r2SCAN run on Ta6W5Ru in Immm finished: density = 17.55 g/cm³, energy above competing phases = 2 meV/atom, cohesive energy = 8.01 eV/atom, states at Fermi level = 0.48 per eV per atom
PBEsol run on BaFe2F8 in C2 finished: lattice constant a = 13.77 Å, lattice constant b = 4.673 Å, lattice constant c = 4.746 Å
r2SCAN run on Y3NiPt2 in P2_1/m finished: elastic constant (C44) = 36.4 GPa, elastic constant (C55) = 31.1 GPa, elastic constant (C66) = 44.2 GPa, elastic constant (C15) = -2.2 GPa, elastic constant (C25) = 0.6 GPa, elastic constant (C35) = 4.6 GPa
SCAN run on Zr2InAl in P4/mmm finished: volume = 20 Å³ per atom
r2SCAN run on LiBa2PuO6 in Fm-3m finished: sizes of spin moments (with spin-orbit coupling, Pu) = 1.07 μB
HSE06 run on Os2TaAl in Fm-3m finished: volume = 15 Å³ per atom
HSE06 run on Zr3Ru2NiGa3(10-10) surface in P-62m, 6.1 Å slab finished: density of states within about 0.2 eV of the Fermi level = 0.443 states/eV per atom
optB86b-vdW run on Ru3Sb2 in P-3m1 finished: volume = 18 Å³ per atom
LDA run on BaCaSn6(113) surface in P4/mmm finished: surface energy = 0.6 J/m²
r2SCAN shifted to the HSE06 gap+SOC run on YAtBr2 in C2/m finished: refractive index at 589 nm (at 38° from c) = 2.00, refractive index at 589 nm (at 51° from a) = 2.13, refractive index at 589 nm (along b) = 2.16
HSE06+SOC run on Ca4Sb2S in I-42d, electrons finished: Seebeck coefficient at 900 K (doping 1e+18 per cm³) = -744 μV/K, Seebeck coefficient at 900 K (doping 1e+19 per cm³) = -547 μV/K, Seebeck coefficient at 900 K (doping 1e+20 per cm³) = -353 μV/K, Seebeck coefficient at 900 K (doping 1e+21 per cm³) = -179 μV/K
r2SCAN run on Zr4PdPt3 in Pm finished: mean Bader charge (Zr) = 1.74 e, mean Bader charge (Pd) = -1.40 e, mean Bader charge (Pt) = -1.85 e
r2SCAN run on MnGaP2O8 in C2 finished: magnetic moment = 0.3 μB per atom
DD-r2SCANH with spin-orbit coupling run on RhSbS in P213 finished: calculated band gap = 1.3 eV
r2SCAN run on ScFe4B4 in P2_1/m finished: mean Bader charge (Sc) = 1.65 e, mean Bader charge (Fe) = 0.22 e, mean Bader charge (B) = -0.64 e
HSE06 run on orthorhombic ZnSiN2 finished: calculated least direct gap = 5.17 eV, calculated band gap with spin-orbit coupling = 4.86 eV
LDA run on Sc2Se3 in Immm finished: formation energy = -1.8 eV per atom
LDA run on NaAsS2 in P21/c finished: calculated band gap = 1.1 eV; vs experiment: band gap = 2.23 eV
r2SCAN run on LiCuTe in F-43m finished: volume = 20 Å³ per atom
r2SCAN+rVV10 run on Ba3In2P4 in Pnnm, at T = 300 K finished: lattice thermal conductivity (a) = 2.2 W/(m K), lattice thermal conductivity (b) = 2.3 W/(m K), lattice thermal conductivity (c) = 4.5 W/(m K)
r2SCAN+rVV10 run on Ba2MnSnTe5 in Cmc2_1 finished: calculated band gap with spin-orbit coupling = 0.00 eV
r2SCAN+rVV10 run on C10H14MgN4O8 in P-1 finished: electron density of states mass = 6.6 m_e, effective density of conduction states at 300 K = 4.3e+20 per cm³, distance to the next conduction band = 0.02 eV, hole mass = 16 m_e, hole density of states mass = 17 m_e, effective density of valence states at 300 K = 1.8e+21 per cm³
r2SCAN shifted to the HSE06 gap+SOC run on Rb3LaBi2S6 in C2/m finished: calculated onset above band gap = 0.21 eV, onset of direct absorption at 10 per μm = 2.68 eV, direct absorption at 589 nm = 0.00 per μm, efficiency of an ideal solar cell 0.5 μm thick by direct absorption = 11.9 %
r2SCAN+U run on MgMn2F6 in R-3 finished: vibrational free energy (50 K) = 50 meV/atom, vibrational free energy (100 K) = 47 meV/atom, vibrational free energy (200 K) = 35 meV/atom, vibrational free energy (298 K) = 14 meV/atom, vibrational free energy (600 K) = -90 meV/atom, vibrational free energy (1000 K) = -286 meV/atom